crystal; symmetry; system; method; remark; result; observed
wurtzite-stannite Cu2HgGeS4; -; -; HSE06 hybrid DFT; -; cell volume per atom 20.2 A^3/atom; Cu2HgGeS4 (I-42m): volume 19.84 Å³/atom (diffraction)
ZnSO4·7H2O; P212121; -; optB86b-vdW; -; cell volume per atom 8.8 A^3/atom; -
Sr0.5Pb0.5Hf0.5Ti0.5O3/KTa0.5Sb0.5O3 on Sr0.5Pb0.5Hf0.5Ti0.5O3(001); -; -; a dielectric-dependent hybrid+SOC; this method failed a lab check: barrier for electrons; conduction band discontinuity ΔE_c (positive if higher in the second layer) 0.0849 eV; -
Nb2S3Te; -; sheet; WC; -; density of electronic states g(E) within roughly 0.2 eV on either side of the Fermi level 0.846 states/eV per atom; -
barium tungsten sulfide Ba2WS5; I4mm; mobile holes (h⁺); HSE06+SOC; -; "absolute Seebeck coefficient S(T = 600 K) at doping level N = 1e+18 cm⁻³ 591 uV/K; absolute Seebeck coefficient S(T = 600 K) at doping level N = 1e+19 cm⁻³ 394 uV/K; absolute Seebeck coefficient S(T = 600 K) at doping level N = 1e+20 cm⁻³ 210 uV/K; absolute Seebeck coefficient S(T = 600 K) at doping level N = 1e+21 cm⁻³ 91 uV/K"; -
K2PbBi2O6; C2/m; -; r2SCAN meta-GGA; -; "m_e* at 2° from a 0.44 m_e; m_e* along b 0.47 m_e; conduction-band effective mass at 2° from the normal to the (001) plane 2.5 m_e"; -
magnesium metaborate; C2/c; -; HSE06+BSE; -; "binding energy of the lowest zero-momentum exciton 0.821 eV; energy of the lowest optically active exciton 8.174 eV; n(589 nm) with excitonic effects 1.741"; MgB2O4 (phase not stated): refractive index 1.66 (at 589 nm, greatest principal value)
Ba4Sb2O(001) [I4/mmm]/Si(100) [Fd-3m] interface, lattice match 4; -; -; r2SCAN+rVV10 with HSE06 band edges; -; "valence band discontinuity ΔE_v (positive if higher in the film) 0.229 eV; conduction band discontinuity ΔE_c (positive if higher in the film) 0.0694 eV"; -
intermetallic Zr3Sc3Ru2Pd4; I4/mmm; -; MACE-MPA-0 (machine-learned potential); -; B_0 130 GPa; -
strontium cadmium phosphide SrCd5P4; P-3m1; -; r2SCAN meta-GGA; -; computed band gap 0.23 eV; -
magnesium vanadium oxide MgVO2; R-3m; at 300 K; r2SCAN+U; -; "phononic part of the thermal conductivity 31 W/m-K; lattice thermal conductivity κ_l in the absence of isotopic disorder 33 W/m-K; lattice thermal conductivity including grain-boundary scattering (100 nm grains) 19 W/m-K; phonon thermal diffusivity D_ph 9.5 mm²/s; constant-volume heat capacity 3.26 MJ/(m³ K); heat-capacity-weighted relative anharmonic linewidth (% of phonon frequency) 0.62"; -
bismuth iron oxide Bi2FeO5; P1; -; r2SCAN+U+rVV10; -; cell volume per atom 13.1 A^3/atom; -
ordered ZnSe0.75S0.25; P-43m; Se on the Zn site, in the growth that favours it most; r2SCAN with HSE06 band edges; further charges may be stable; defect formation energy at mid-gap 1.80 eV; -
MoOF4; P21/c; -; r2SCAN+SOC; -; "spin splitting ΔE_VB 0.00 meV; VB spin-splitting coefficient α 0.00 eV Å; spin splitting Δ_CB 0.00 meV; spin-splitting strength α in the conduction band 0.00 eV Å"; -
manganese sulfide; I-4m2; -; SevenNet-0 (machine-learned potential); doubtful; highest Γ-point phonon frequency of the simulation cell 273.3 cm-1; -
intermetallic Zr2CrPd; P4/mmm; -; r2SCAN meta-GGA; -; net spin moment 0.32 Bohr magnetons per atom; -
hafnium oxysulfide; P4/nmm; -; r2SCAN meta-GGA; -; "Hf 5d orbital occupancy per atom 1.9; centre of gravity of the occupied Hf 5d states with respect to the top of the valence band -4.06 eV; O 2p orbital occupancy per atom 4.9; centre of gravity of the occupied O 2p states with respect to the top of the valence band -4.57 eV; S 3p orbital occupancy per atom 4.6; centre of gravity of the occupied S 3p states with respect to the top of the valence band -2.75 eV"; -
Hf2ZrTi3N6; C2/m; at 9 GPa; HSEsol+SOC; -; cell volume per atom 10.0 A^3/atom; -
CH10Cl3MnNO2; P2_1/c; -; HSE06 hybrid DFT; -; magnitude of the largest Mn magnetic moment within atomic spheres 4.29 Bohr magnetons; -
tungsten trioxide; P2_12_12_1; -; r2SCAN meta-GGA; -; "energy above the convex hull 0.0 meV per atom; energy of cohesion 6.44 eV per atom; D_calc 7.24 g/cc; formation energy with SOC -2.298 eV per atom"; WO3 (P21/c): cohesive energy 2439.8 kJ/mol (enthalpy of atomisation at 298.15 K), density 7.29 g/cm³ (298 K), formation enthalpy -842.9 kJ/mol
Cr2As; P4/nmm; (110) surface, ending in half a plane of Cr over CrAs; r2SCAN meta-GGA; -; magnetic moment within the atomic spheres of the uppermost Cr atoms 3.51 Bohr magnetons; -
Ta4GeC2P; P-6m2; -; r2SCAN meta-GGA; -; resistivity × MFP, worst axis 18.4 ×10⁻¹⁶ Ω m²; -
intermetallic Ca2Pd5Zn4; Fmmm; -; r2SCAN meta-GGA; -; density of states at the Fermi level 0.36 per eV per atom; -
Sr4BiPO; I4mm; at 300 K; r2SCAN+rVV10; -; "lattice thermal conductivity κ_L in the a direction 1.7 W/m-K; κ_L,b 1.7 W/m-K; κ_L along c 1.3 W/m-K"; -
radium lanthanum iron oxide Ra2La2Fe4O11; Cmmm; -; r2SCAN+U; -; average electron effective mass 2.10 m_e; -
HfTiN2; I41/amd; -; r2SCAN meta-GGA; -; resistivity × MFP, worst axis 10.6 ×10⁻¹⁶ Ω m²; -
RhPSe; P213; at 600 K; r2SCAN meta-GGA; -; "median mean free path of heat carriers 68 nm; median phonon group velocity (heat-carrying modes) 3.4 km s⁻¹; median lifetime of heat-carrying phonons 17 ps"; -
molybdenum sulfide Mo3S4; R-3; -; r2SCAN meta-GGA; -; phonon energy at 50% accumulation of the 77 K electrical resistivity 12 meV; -
intermetallic CaYIr2Ga; Imm2; -; HISS; -; lowest ω_opt(Γ) (< 0 if imaginary) 94.85 cm-1; -
scheelite-type CaMoO4; I41/a; N on O's site; HSE06 hybrid DFT; further charges may be stable; 300 K emission peak width (FWHM) for capture of a CBM electron by the 0 charge state 0.75 eV; -
ordered CdTe0.75S0.25; Pm-3m; -; GGA-PBEsol; -; cell volume per atom 25.4 A^3/atom; -
intermetallic Pd12Cu6Al; R-3; -; r2SCAN meta-GGA; -; net spin moment 0.00 Bohr magnetons per atom; -